Calculated properties

r²SCAN run on tetragonal CaRuIrSi₂ in #119 finished: Ru 4d orbital occupancy per atom = 7.7, occupied Ru 4d band centre relative to E_F = -2.53 eV, Ir 5d orbital occupancy per atom = 8.2, occupied Ir 5d band centre relative to E_F = -3.38 eV, Si 3p orbital occupancy per atom = 2.9, occupied Si 3p band centre relative to E_F = -3.85 eV
GGA-PBEsol run on monoclinic BaPd₂Sn₂ in #12, ε_[100] = +0.8%, uniaxial finished: lowest Γ-point phonon frequency excluding acoustic modes (imaginary reported as negative) = 54.80 1/cm
r²SCAN run on orthorhombic LiMnH₃ in #59 finished: μ_Mn = 2.50 Bohr magnetons
r²SCAN run on ScHf2Rh2 in Cmcm finished: ħω_p (intraband, unscreened) = 3.89 eV, minimum unscreened ħω_p over polarizations = 2.08 eV, lowest plasmon excitation energy = 13.06 eV, negative of the ratio of the real to the imaginary part of the permittivity at 633 nm = 0.22, α_s (opaque sample) = 41 %, visible light transmittance of a 10 nm film = 32 %
r²SCAN run on α-germanium nitride, at T = 300 K finished: lattice contribution to the thermal conductivity = 45 W/(m·K), κ_L (isotopically pure) = 49 W/(m·K), lattice thermal conductivity of a polycrystal with 100 nm grains = 14 W/(m·K), lattice thermal diffusivity = 21 mm²/s, constant-volume heat capacity = 2.19 MJ/(m³ K), specific-heat-weighted anharmonic phonon linewidth in percent of frequency = 0.21
r²SCAN run on orthorhombic Ag₂GeSiS₄ in #31 finished: static dielectric constant ε_0 = 22.5
r²SCAN run on BaSrAg2Se2F2 in P4mm finished: mean net atomic charge of Ag from Bader analysis = 0.24 e, mean net atomic charge of Ba from Bader analysis = 1.58 e, mean net atomic charge of Sr from Bader analysis = 1.65 e, mean net atomic charge of Se from Bader analysis = -0.99 e, mean net atomic charge of F from Bader analysis = -0.86 e
r²SCAN run on orthorhombic LaScIr in #62 finished: ħω_p (intraband, unscreened) = 2.82 eV, minimum unscreened ħω_p over polarizations = 2.56 eV, lowest plasmon excitation energy = 11.49 eV, α_s (opaque sample) = 46 %, visible light transmittance of a 10 nm film = 31 %, energy width ΔE of the hyperbolic window = 0.00 eV
r2SCAN+SOC run on orthorhombic Y₄Zn₃Al in #47 finished: D(E) averaged from about 0.4 eV below to about 0.4 eV above E_F = 0.688 states/eV per atom
HSE run on tetragonal ZrTiV₂Si₂ in #99 finished: lowest Γ-point phonon frequency excluding acoustic modes (imaginary reported as negative) = 160.8 1/cm
r2SCAN+rVV10 run on triclinic C₁₈H₁₆N₁₄O₂Zn in #2 finished: avg. Bader vol. (Zn) = 9.2 Å³, avg. Bader vol. (C) = 9.4 Å³, avg. Bader vol. (O) = 17.0 Å³, avg. Bader vol. (N) = 12.6 Å³, avg. Bader vol. (H) = 4.7 Å³
HSE run on tetragonal CoB (cobalt monoboride) in #141 finished: calculated band gap = 0.00 eV [experiment: CoB (Pnma): band gap 0 eV (a metal, no gap)]
r2SCAN+U run on monoclinic CsFeCr₂O₈ in #12 finished: distance between the nearest chromium and oxygen atoms = 1.60 Å, distance between the nearest iron and oxygen atoms = 1.99 Å, distance between the nearest cesium and oxygen atoms = 3.15 Å
r²SCAN run on CrRh8Pt2 in C2/m finished: Cr spin moment magnitude (with SOC) = 2.51 Bohr magnetons, Rh spin moment magnitude (with SOC) = 0.28 Bohr magnetons, total spin magnetic moment with spin-orbit coupling = 0.27 μB per formula unit
r2SCAN, for the best-conducting or the mean polarisation run on CaBi2 in Cmcm finished: energy of the first plasmon for the polarisation of highest conductivity or averaged over polarisations = 14.27 eV
r2SCAN+rVV10 run on tetragonal LaSn₂Sb in #123 finished: DOS at E_F = 0.59 per eV per atom
r²SCAN run on beta-strontium orthosilicate finished: centre of the most intense infrared absorption band = 902 1/cm, integrated intensity of the strongest infrared absorption band = 735 km/mol, summed IR intensity ΣI_IR = 4216 km/mol, maximum polar LO phonon wavenumber = 1025 1/cm
r²SCAN run on Ca5Cu6O12 in P2/c, (010) surface, ending in 3 Ca (out of 5 Ca) over 4 O, Cu6O4, 4 O, 5 Ca, 2 O and 2 O, from the bulk band edges (remark: The ionisation energy lies outside the usual range, so it may be wrong) finished: surface electron affinity = 1.26 eV
r²SCAN run on orthorhombic Sc₃GeN in #63 finished: DOS at E_F = 0.62 per eV per atom
r²SCAN run on CaAl2O4 in P6322 (remark: without LO-TO splitting) finished: maximum zone-center phonon frequency (no LO-TO splitting) = 1085 1/cm
r2SCAN+rVV10 run on orthorhombic YSc₂O₄ in #63, (0 0 1) slab finished: WF = 3.70 eV
r²SCAN run on monoclinic RbIrO₄ in #15 finished: energy above hull (E_hull) = 21 meV atom⁻¹, cohesion energy = 4.19 eV/atom, theoretical density = 5.20 g cm⁻³, spin-orbit-corrected formation energy per atom = -0.997 eV/atom
r2SCAN+rVV10 run on monoclinic Pb₂ZnO₂Cl₂ in #12 finished: electron effective mass m_e* at 4° from a = 0.32 m0, b-axis electron effective mass = 0.47 m0, electron effective mass along a direction 4° from the reciprocal axis c* = 0.97 m0
r²SCAN run on monoclinic CdP₂O₆ (cadmium metaphosphate) in #15 finished: average electron effective mass = 0.52 m0
r²SCAN run on orthorhombic TaCrSi in #62 finished: mean net atomic charge of Ta from Bader analysis = 1.00 e, mean net atomic charge of Cr from Bader analysis = 0.41 e, mean net atomic charge of Si from Bader analysis = -1.40 e
r²SCAN run on K4PuO6 in R-3c finished: mean net atomic charge of K from Bader analysis = 0.86 e, mean net atomic charge of Pu from Bader analysis = 2.73 e, mean net atomic charge of O from Bader analysis = -1.03 e
r²SCAN run on cubic lanthanum dihydride finished: D(E) averaged from about 0.4 eV below to about 0.4 eV above E_F = 0.299 states/eV per atom, direction-averaged Drude plasma frequency = 3.966 eV, ρ × λ (directional average) = 17.40 10⁻¹⁶ Ω m² [experiment: LaH2 (Fm-3m): plasma energy 3.88 eV (film, ellipsometry)]
r²SCAN run on monoclinic NdCoC₂ in #9 finished: DOS at E_F = 0.16 per eV per atom
r²SCAN run on monoclinic Lu₂GeO₅ in #15, at T = 600 K finished: lattice contribution to the thermal conductivity = 1.6 W/(m·K), κ_L (isotopically pure) = 1.6 W/(m·K), lattice thermal conductivity of a polycrystal with 100 nm grains = 1.4 W/(m·K), lattice thermal diffusivity = 0.55 mm²/s, constant-volume heat capacity = 2.83 MJ/(m³ K), specific-heat-weighted anharmonic phonon linewidth in percent of frequency = 5.1
OFR2 run on monoclinic FeC₂N₂Se₂ in #12 (remark: not the ground state; doubtful: the run may have ended in a false, metastable or unconverged electronic or spin state) finished: D(E) averaged from about 0.4 eV below to about 0.4 eV above E_F = 0.364 states/eV per atom, spin polarization around the Fermi energy = -83.13 %, largest atomic spin magnetic moment = 3.421 Bohr magnetons
r2SCAN+U run on K2LiFeCl6 in Fm-3m finished: E(VB) − E(VB−1) in the spin channel of the valence-band maximum = 0.00 eV
HSE12 run on monoclinic ScPt₂Si₂ in #12 finished: V/N = 16.3 Å³/atom